DFT results

Crystal  Space group  Case  Method  Result  measured
CrSnOsO6  P42nm  -  r2SCAN+U  spin polarisation of the current along its most favourable direction 0.0 %; maximum altermagnetic spin splitting 0.00 eV; average altermagnetic spin splitting 0.000 eV; energy gain of the most stable altermagnetic configuration over the lowest non-altermagnetic one -37.0 meV per magnetic atom  -
C2MoTa  No. 187  -  DFT-PBEsol  room-temperature resistivity 30.0 μΩ cm  -
zinc-blende GeSi  -  -2.4% biaxial strain in (001), no Poisson relaxation  DFT-PBE  softest optical mode frequency at q = 0 (negative if unstable) 417.7 cm⁻¹  -
trirutile Al2O6Te  -  -  DFT-r2SCAN  net spin moment 0.00 μB per atom  -
B2 AlCo  No. 221  -  DFT-PBEsol  Debye temperature ΘD from the average sound velocity 638.4 K  Debye temperature 630 K (calorimetric, adiabatic low-temperature calorimetry)
TaOs  Pmma  -  DFT-r2SCAN  atomic volume 16.0 Å³ per atom  -
TcMnGa2  Fm-3m  -  DFT-r2SCAN  ρ 8.69 g/cm3; decomposition energy (negative if stable) 66 meV per atom; cohesive energy of the solid 3.97 eV atom⁻¹; Fermi-level density of states 0.31 per eV per atom  -
LaOPd3  No. 129  -  DFT-r2SCAN  ρ 8.82 g/cm3; cohesive energy of the solid 5.16 eV atom⁻¹; Fermi-level density of states 0.791 per eV per atom  -